Calculated properties

We ran r2SCAN with HSE06 band edges on a substitutional N impurity at the O site (NO) in PbSb2O6-type calcium metaantimonate (in the growth regime where the defect forms most readily) (remark: further charges may be stable) and found that its ΔHf (EF = E_VBM + Eg/2) is 3.52 eV.

When a Tm4B3C4(-1 1 1) slab (space group P-1, triclinic) is calculated with DFT-r2SCAN, the electron work function is 3.03 eV.

When cobalt chromium titanium oxide (CoCr2TiO6) (space group R3, rhombohedral) is calculated with r2SCAN+U shifted to the HSE06 gap, the long-wavelength limit of the optical refractive index n∞ is 2.29, the ion-clamped dielectric constant is 5.23, the index of refraction n for 589 nm light is 2.38, the long-wavelength Δn is 0.046, the Δn at 589 nm is 0.048 and the constringence is 18.

When Hf(CN2)2 (space group Pbcn) is calculated with DFT-r2SCAN, the bulk modulus B0 is 57 GPa.

We ran r2SCAN+rVV10 on C13H13N3O2 (space group P21) and found that its modulus of rigidity is 4.7 GPa, its Young's modulus (Y) is 12.5 GPa, its Poisson's ratio is 0.33, its calculated density is 1.42 g/cm³, its modulus of hydrostatic compression is 11.9 GPa and its A^U is 1.5.

When Tl5I6 (space group C2/m) is calculated with r2SCAN+rVV10, the Tl 6s contribution to N(EF) in states per eV per Tl atom is 0.35, the Tl 6p contribution to N(EF) in states per eV per Tl atom is 0.044 and the I 5p contribution to N(EF) in states per eV per I atom is 0.60.

When barium hafnium ruthenium oxide (BaHfRuO6) (space group P312, trigonal) is calculated with DFT-r2SCAN, the Hf quadrupolar coupling constant CQ (absolute value) is 1069 MHz, the highest pure quadrupole resonance frequency of hafnium is 229 MHz, the Ru-site Vzz is -12.7 ×10²¹ V/m², the η of the EFG at Ru is 0.07, the Ru quadrupolar coupling constant CQ (absolute value) is 141 MHz and the highest pure quadrupole resonance frequency of ruthenium is 42.2 MHz.

When epsilon-diiron trioxide is calculated with r2SCAN+U, the magnetization M is 0.00 μ_B/atom. As measured, Fe2O3 (Pna21) has a saturation moment per atom of 0.09378 μB (nanostructure, 5 K, SQUID magnetometry).

When Y3CuGa3Ge2 (space group P-62m) is calculated with DFT-r2SCAN, the CIE 1976 lightness is 77, the CIELAB a* is 3, the CIELAB yellow-blue coordinate b* is -5 and the CIELAB chroma is 6.

We ran r2SCAN+rVV10 on potassium bromide (space group Pm-3m, cubic) and found that its K RMS displacement per axis at 0 K is 0.068 Å and its Br RMS displacement per axis at 0 K is 0.054 Å.

When CaPdMn (space group Imma) is calculated with HISS (remark: not the ground state), the D(E) averaged from about 0.2 eV below to about 0.2 eV above EF is 0.459 states/eV per atom, the spin polarisation in the vicinity of the Fermi level is -33.97 % and the largest on-site spin moment is 4.420 Bohr magnetons.

When orthorhombic CaAg(111) grown on monoclinic GaTe(20-1) is calculated with r2SCAN+rVV10 (remark: this method failed a lab check: work of separation), the interfacial work of separation is 0.55 J/m².

When the Co-Pt-Al compound CoPt2Al4 (space group R-3m, rhombohedral) ((0001) biaxial strain, ε = +2.4%) is calculated with MACE-MPA-0 (machine-learned potential), the minimum optical phonon frequency ω_min at the Γ point (imaginary modes negative) is 62.89 cm^-1.

When scandium gold oxide (ScAuO2) (space group R-3m, rhombohedral) is calculated with rSCAN, the calculated minimum direct band gap is 2.313 eV.

We ran DFT-PBEsol on barium nickel lithium silicide (Ba2NiLi3Si2) (space group P3m1, trigonal) (remark: without LO-TO splitting) and found that its ω_max(Γ) is 468 cm^-1.

We ran DFT-HSE06 on barium ytterbium indium selenide (Ba2YbInSe5) (space group Cmc21, orthorhombic) and found that its calculated direct band gap is 1.50 eV.

We ran DFT-PBEsol on anatase HfO2 (space group I41/amd) (at 6 GPa) and found that its cell volume per atom is 13.4 Å³/atom. Experimentally, HfO2 (P21/c) at ambient pressure has a volume of 11.53 Å³/atom (diffraction).

We ran DFT-r2SCAN on scandium iron silicide (ScFe10Si2) (space group Immm, orthorhombic) and found that its Sc-site Vzz is -1.97 ×10²¹ V/m², its η of the EFG at Sc is 0.29, its Sc quadrupolar coupling constant CQ (absolute value) is 10.5 MHz, its highest pure quadrupole resonance frequency of scandium is 2.22 MHz, its Si-site Vzz is -3.73 ×10²¹ V/m² and its η of the EFG at Si is 0.24.

When AgCuAl2S4 (space group I-42m) (at 10 GPa) is calculated with DFT-r2SCAN, the calculated Eg is 2.29 eV.

We ran HSE03 on a neutral Pd vacancy (VPd) (site 3 of 3) in Pd-Cu-Sn compound Pd5CuSn2 (space group Pbam, orthorhombic) (calculated in a cell of 32 atoms) and found that its D(E) averaged from about 0.4 eV below to about 0.4 eV above EF is 0.319 states/eV per atom.

We ran r2SCAN+rVV10 on cadmium aluminum antimonide (CdAl3Sb5) (space group P2221, orthorhombic) and found that its calculated density is 4.64 g/cm³, its energy relative to competing phases is 64 meV atom⁻¹ and its cohesive energy Ec is 3.06 eV per atom.

When hafnium nickel arsenide (Hf2Ni3As3) (space group Pnma, orthorhombic) (NSP calculation) is calculated with r2SCAN+rVV10, the calculated density is 10.58 g/cm³, the cohesive energy Ec is 5.39 eV per atom and the D(EF) is 0.508 per eV per atom.

We ran DFT-PBEsol on lutetium copper selenide (LuCuSe2) (space group R-3m, rhombohedral) and found that its cell volume per atom is 26.8 Å³/atom.

We ran HSE06 + spin-orbit coupling on lithium barium silicide (Li2BaSi) (space group Pmmn, orthorhombic) and found that its intrinsic electrical conductivity in the c direction divided by the relaxation time at 300 K is 5.9 ×10¹⁸ per Ω m s, its intrinsic electrical conductivity in the c direction divided by the relaxation time at 600 K is 8.4 ×10¹⁸ per Ω m s and its intrinsic electrical conductivity in the c direction divided by the relaxation time at 900 K is 11 ×10¹⁸ per Ω m s.